orthorhombic CsBr<sub>2</sub>Cl [Pnma, orthorhombic] by r2SCAN+rVV10 → net magnetic moment μ 0.0 Bohr magnetons per atom
K2AuScI6 [P4/mmm] by r2SCAN+rVV10 → electron DOS mass 0.28 m_0, minimum directional electron effective mass 0.26 m_0, largest principal value of the conduction-band effective mass tensor 0.32 m_0, vertical energy gap from the conduction band edge to the next band up 0.85 eV, valence-band DOS effective mass 1.16 m_0, effective hole mass m<sub>h</sub>* along the direction of smallest mass 0.54 m_0
orthorhombic Fe<sub>2</sub>SiO<sub>4</sub> [Pnma, orthorhombic] by r2SCAN+U → μ<sub>0M</sub> 0.00 T, energy gain of the FM state over the most stable alternative spin configuration -14.5 meV per magnetic atom
orthorhombic ThCr<sub>2</sub>B<sub>6</sub> [Immm, orthorhombic] by r²SCAN → G-modulus 222.4 GPa, Young's modulus (Y) 517 GPa
tetragonal NbCuGe<sub>2</sub> [P4/nmm, tetragonal] by r²SCAN → E<sub>form</sub> -0.3 eV per atom
TaNbC2 [P-3m1] by GGA-PBEsol → V/N 12 Å^3/atom
CuPt-ordered InGaP<sub>2</sub> [R3m, rhombohedral], (0001) biaxial strain ε = +1.5% (a {111} plane of the underlying cubic structure) by GGA-PBE → unit cell dimension a 4.114 Å, lattice parameter c 19.79 Å
hcp Mg [P63/mmc] by PET-OMAD-S (machine-learned potential) → G<sub>VRH</sub> 19.65 GPa, E<sub>VRH</sub> 49.77 GPa, C<sub>11</sub> 62.88 GPa, C<sub>12</sub> 25.18 GPa, C<sub>13</sub> 18.93 GPa, C<sub>33</sub> 67.71 GPa; vs lab value: shear modulus = 17 GPa (298 K, annealed), Young's modulus = 45 GPa (hexagonal), C11 = 59.4 GPa (hcp, single crystal, 300 K, adiabatic), C12 = 25.6 GPa (single crystal, 298 K, adiabatic, ultrasonic pulse), C13 = 20.8 GPa (hcp, single crystal, 298 K), C33 = 61.64 GPa (single crystal, 298 K, adiabatic, ultrasonic pulse)
Li4Fe5(PO4)6 [P-1] by r2SCAN+U → V/N 11 Å^3/atom
orthorhombic KPd<sub>3</sub>O<sub>6</sub> [Cmcm, orthorhombic] by GGA-PBEsol → V/N 16 Å^3/atom
NaCoAsO4 [R-3] by r²SCAN → mass density 3.86 g/cm^3, energy relative to competing phases 19 meV/atom, energy of cohesion 4.40 eV per atom
tetragonal TaNbN<sub>2</sub> [P4/mmm, tetragonal] by MACE-MPA-0 (machine-learned potential) → E<sub>form</sub> -0.9 eV per atom
cubic AuSn<sub>2</sub> [Fm-3m, cubic], neutral vacant Au site, 24-atom supercell, Sn-rich conditions by PET-MAD-S 1.6 (machine-learned potential) → defect formation energy 0.7 eV
monoclinic Cu<sub>3</sub>Ni<sub>2</sub>SbO<sub>6</sub> [C2/m, monoclinic] by r²SCAN → mass density 6.27 g/cm^3, energy relative to competing phases -35 meV/atom, energy of cohesion 4.47 eV per atom
orthorhombic K<sub>2</sub>Mn<sub>3</sub>S<sub>4</sub> [C222, orthorhombic] by r²SCAN → V/N 23 Å^3/atom
BaCaRhH5 [Imm2] by r²SCAN → net magnetic moment μ 0.0 Bohr magnetons per atom
tetragonal Ga<sub>4</sub>SbAs<sub>2</sub>P [P-42m, tetragonal] by GW (G₀W₀@PBE) → calculated minimum vertical band gap 0.752 eV
magnesite (MgCO<sub>3</sub>) by LDA → calculated minimum vertical band gap 5.693 eV
orthorhombic TaVO<sub>4</sub> [Cmmm, orthorhombic] by GGA-PBE → net magnetic moment μ 0.3 Bohr magnetons per atom
tetragonal SrCrO<sub>2</sub>F [P4<sub>2</sub>/mnm, tetragonal] by the learned potential PET-OMATPES, at its own relaxed structure and not DFT's → MLIP-relaxed volume 11.94 Å^3/atom, formation energy from a machine learning potential at its own optimized geometries -3.007 eV per atom, energy relative to competing phases from a machine-learning potential at its own optimized geometries 145 meV/atom
PdNiGe2 [Pmn21], +1% uniaxial strain along [100] by GGA-PBEsol → density of electronic states g(E) within roughly 0.2 eV on either side of the Fermi level 0.264 states/eV per atom, strain energy 0.075 meV/atom, longitudinal stress in uniaxial tension (+) or compression (−) 0.388 GPa
AlB2N3 [I-4m2], +1.6% biaxial strain in the (001) plane by MS2 → V/N 7 Å^3/atom
monoclinic NaAu(SO<sub>4</sub>)<sub>2</sub> [P2<sub>1</sub>/c, monoclinic] by r2SCAN, of the electrons alone, at long wavelengths → real part of the refractive index 1.772, double refraction 0.473
cubic Nb<sub>3</sub>Ni [Pm-3m, cubic] by GGA-PBEsol → density of electronic states g(E) within roughly 0.2 eV on either side of the Fermi level 1.384 states/eV per atom, average Fermi velocity 3.565 10⁵ m/s
MoO<sub>2</sub>Br<sub>2</sub>, Cl replacing O (site 2 of 2) in a sheet, 25% Cl doping by GGA-PBE (remark: doubtful) → max. atomic spin moment m<sub>s</sub> 0.567 Bohr magnetons
ZrTi2Ge [Cmcm] by r²SCAN → largest atom-resolved magnetic moment 0.62 Bohr magnetons, μ<sub>0M</sub> 0.00 T, abs((N_↑ − N_↓)/(N_↑ + N_↓)) at E<sub>F</sub> 0.0 %, energy gain of the FM state over the most stable alternative spin configuration -13 meV per magnetic atom
Al2O3: α-Al2O3 with 1 C, 1 Mg and 2 H added, and 2 Al removed, in charge state +2, structure dee7e5 by r²SCAN → energy relative to the starting structure -0.35 eV
Cu [Fm-3m] by GGA-PBEsol → density of electronic states g(E) within roughly 0.2 eV on either side of the Fermi level 0.296 states/eV per atom, average Fermi velocity 10.97 10⁵ m/s, G<sub>VRH</sub> 59.17 GPa, E<sub>VRH</sub> 158.7 GPa, C<sub>11</sub> 206.3 GPa, C<sub>12</sub> 145.9 GPa; vs lab value: shear modulus = 46 GPa (99.90% pure), Young's modulus = 124 GPa (wire), C11 = 168.4 GPa (cubic, single crystal, 298 K), C12 = 123 GPa (fcc, single crystal, 298 K)
Na3MoCl6 [P-31c] by GGA-PBE → V/N 26 Å^3/atom; vs lab value: volume = 25.05 Å³/atom (293 K, diffraction)
hexagonal KZnSb [P-6m2, hexagonal], +4.5% equibiaxial strain in (0001), other strain components zero by GGA-PBEsol → average nearest-neighbor distance 3.069 Å, shortest Sb nearest-neighbour distance 2.708 Å, longest center-to-vertex distance in the Sb coordination polyhedron 2.708 Å
K3YbV2O8 [P-3m1] by GGA-PBEsol → energy to promote an f electron to empty band states (Hubbard-I limit) 6.6 eV
Ca2ZnGe [P21/m] by BEEF-vdW → E<sub>form</sub> -0.5 eV per atom